DFT results

Calculations on the (100) surface of HInO2 in Pmn21 (8.2 Å film) with HSE06@PBE yield a theoretical E$_g$ of 3.1 eV. Experiment gives HInO2 (Pmn21) an optical gap of 3.7 eV (at an unstated temperature, by diffuse reflectance, on a powder).
With VASP (PBE+U), we obtain for the Sr–O pair in the 400 nm Ga$_{14}$In$_{22}$N$_{36}$ layer doped at 1×10¹⁷ cm⁻³ an energy of the defect level above the VB edge of 0.3113 eV, a log10 of the nonradiative SRH lifetime of -7.63 s and an open-circuit voltage V$_{oc}$ of 0.992 V.
With PET-OMAD-S (machine-learned potential), we obtain for Cu3Au-type HfIr$_3$ an average volume per atom of 15 Å³ per atom. As measured, it has a volume of 15.13 Å³/atom (diffraction).
Calculations on CN$_2$Ti$_2$V in I4mm with PET-OMat-S (machine-learned potential) (remark: without LO-TO splitting) yield an ω$_{max}$(Γ) of 644 cm^-1.
Calculations on Be$_4$Na$_2$O$_5$ in Cm with r2SCAN yield a density of 2.49 g cm⁻³, an energy above the lowest-energy combination of other phases of 68 meV/atom and a cohesive energy of 5.37 eV atom⁻¹.
Calculations on F$_5$Fe$_2$KO in P4/mmm with r2SCAN+U fit to orders yield a spin-wave bandwidth from exchange constants fitted to magnetic orderings of 82 meV, a Curie-Weiss temperature from energy mapping of -867 K, a magnon velocity v$_m$ by energy-mapping analysis of 25.3 km s⁻¹ and a mean-field T_N from exchange constants fitted to magnetic orderings of 809 K.
With PET-OMat, quasi-harmonic to first order (on a structure that the potential relaxed and DFT didn't), we obtain for Bi$_2$Na$_3$Nd in P$\bar{3}$m1 a MLIP-predicted CLTE at T = 300 K, averaged over the three axes of 34.5 ppm/°C, a mean Grüneisen constant at 300 K using a machine-learned force field of 2.11, an axial thermal expansivity along a at T = 300 K using a machine-learned force field of 28.8 ppm/°C, a linear thermal expansion coefficient along the b axis at 300 K from a machine-learned potential of 28.8 ppm/°C and a linear thermal expansion coefficient α$_c$ at 300 K calculated with a machine learning interatomic potential of 45.7 ppm/°C.
Calculations on Hg2UO4 in C2/m with HSE06 yield a theoretical minimum direct band gap of 2.03 eV.
With r2SCAN+U, we obtain for AgF$_6$Ti in P$\bar{1}$ a density of 4.03 g cm⁻³ and an energy above the lowest-energy combination of other phases of -6 meV/atom.
Calculations on As$_2$Li$_9$Sb in I4/mmm with HSE06 with spin-orbit coupling yield a minimum direct gap minus fundamental gap from HSE06 with spin-orbit coupling of 0.40 eV and a HSE06 band gap reduction due to spin-orbit coupling of 0.14 eV.
With r2SCAN+D4, we obtain for O$_3$W in P31c an average volume per atom of 12 Å³ per atom. Measurements on O3W (P21/c) find a volume of 13.24 Å³/atom (diffraction).
Calculations on ClN$_9$O$_{31}$Zn$_5$ in P1 with r2SCAN+rVV10 yield a theoretical E$_g$ of 3.0 eV.
With r2SCAN, we obtain for Mg$_3$O$_6$Te in R$\bar{3}$ an effective hole mass m$_h$* along the direction of largest mass of 6.70 m₀, a splitting between the top two valence bands at the VBM of 0.18 eV, a minimum energy separation to the next conduction band for states near the CBM of 1.52 eV, a minimum VB1–VB2 splitting over states near the VBM of 0.12 eV, an abs(E$_c$↑ − E$_c$↓) of 0.00 eV and an energy separation between the VBM and the opposite-spin valence band edge of 0.00 eV.
With r2SCAN, we obtain for N$_3$NaTi$_2$ in I4/mmm an average volume per atom of 12 Å³ per atom.
With PBEsol, we obtain for NbTiMo2 in Cmmm an electrical resistivity at 300 K of 16 μΩ cm.
With r2SCAN, we obtain for Br$_4$Hg$_2$O$_5$Sb$_4$ in P2$_1$/c a theoretical E$_P$ at the smallest direct gap of 0.02 eV.
With r2SCAN, we obtain for HfOTi$_2$ in Cmmm a formation energy from the elements of -1.6 eV atom⁻¹.
With MACE-MPA-0 (machine-learned potential), we obtain for Ga$_3$Ti in P4/mmm an average volume per atom of 17 Å³ per atom. In experiments on Ga3Ti (I4/mmm), the volume is 15.67 Å³/atom (diffraction).
Calculations on a two-dimensional (2D) nanosheet of HfSeTe (bilayer, 0° twist, Te atop Hf) with PBE+D3(BJ) yield an electronic DOS in a window of about ±0.2 eV centered on the Fermi energy of 0.216 states/eV per atom and a bilayer E$_{bind}$ per unit area of 0.390 J m-2.
With PBEsol, we obtain for CdF$_6$Pd in R$\bar{3}$ an average volume per atom of 14 Å³ per atom. In the lab, it shows a volume of 13.40 Å³/atom (diffraction).
Calculations on As$_2$Cu$_3$Rb$_3$ in R$\bar{3}$m with r2SCAN+rVV10 yield a theoretical minimum direct band gap of 1.59 eV.
Calculations on Cl$_2$Cs$_2$F$_3$Pd in P4/mmm with HSE06 yield a theoretical minimum direct band gap of 1.52 eV.
Calculations on spinel MnO$_4$Rh$_2$ with r2SCAN+U yield a formation energy from the elements of -1.3 eV atom⁻¹.
Calculations on RhSe$_3$ in C2/m with r2SCAN+D4 yield an average volume per atom of 23 Å³ per atom.